AgPdSe2 (R3m) by r2SCAN => states at the Fermi level 0.64 per eV per atom
NbLiO2 (P63/mmc, no. 194), mobile holes (h⁺) by r2SCAN with spin–orbit coupling => Seebeck coefficient at 900 K (doping 1e+18 per cm³) 617 μV/K, Seebeck coefficient at 900 K (doping 1e+19 per cm³) 420 μV/K, Seebeck coefficient at 900 K (doping 1e+20 per cm³) 230 μV/K, Seebeck coefficient at 900 K (doping 1e+21 per cm³) 93 μV/K
Cr2Se3 (P-31c, no. 163), temperature: 300 K by r2SCAN (remark: metallic, and in good metals electrons carry most of the heat; the lattice part leaves out scattering by electrons, so may be too high) => lattice thermal conductivity within one 100 nm grain (a) 4.9 W/(m K), lattice thermal conductivity within one 100 nm grain (b) 4.9 W/(m K), lattice thermal conductivity within one 100 nm grain (c) 2.6 W/(m K)
PaScLi2Se4 (P2/m, no. 10) by r2SCAN => field gradient Vzz (Sc) 0.43 ×10²¹ V/m², field gradient's asymmetry (Sc) 0.78, quadrupole coupling size (Sc) 2.28 MHz, highest NQR line (Sc) 0.457 MHz
YCo3B2 (P6/mmm) by r2SCAN+D3 => volume 11 Å³ per atom [experiment: volume 11.18 Å³/atom (diffraction)]
Co6ZrYB4 (Pmmm, no. 47) by r2SCAN => electrons per atom (filled shells, Y 4d) 2.2, band centre from the Fermi level (filled shells, Y 4d) -3.00 eV, electrons per atom (filled shells, Zr 4d) 3.0, band centre from the Fermi level (filled shells, Zr 4d) -2.81 eV, electrons per atom (filled shells, Co 3d) 7.8, band centre from the Fermi level (filled shells, Co 3d) -2.40 eV
Os2Mn4O9 (P-3c1, no. 165) by r2SCAN+U => energy of formation -1.7 eV per atom
LaBa2SbO6 (Fm-3m, no. 225) by r2SCAN+D3(BJ) (remark: without LO-TO splitting) => top optical phonon 760 cm⁻¹
RhTe2Br (C2/m, no. 12) by r2SCAN+rVV10 => hole density of states mass 0.48 m_e, effective density of valence states at 300 K 8.2e+18 per cm³, distance to the next valence band 0.62 eV
C9H7NO4Zn (C2/c, no. 15), point defect S_O, site (0.21, 0.01, 0.3), multiplicity 8, Wyckoff letter f by r2SCAN+rVV10 with HSE06 band edges => zero phonon line (electron capture at charge +1) 3.78 eV, relaxation energy (electron capture at charge +1) 1.09 eV, mean phonon energy (electron capture at charge +1) 64 meV, classical barrier to nonradiative capture (electron capture at charge +1) 1.67 eV, emission peak if radiative (electron capture at charge +1) 2.69 eV, emission width at 300 K (electron capture at charge +1) 0.67 eV
Ibam SiSe2 (010)/R-3m RbSmO2 (0001) junction by r2SCAN+rVV10 with HSE06 band edges (remark: 4f levels left out) => valence offset (film less substrate) -1.87 eV, conduction offset (film less substrate) -4.09 eV
Ba4O3 (P-43m, no. 215) by r2SCAN+rVV10 => volume 31 Å³ per atom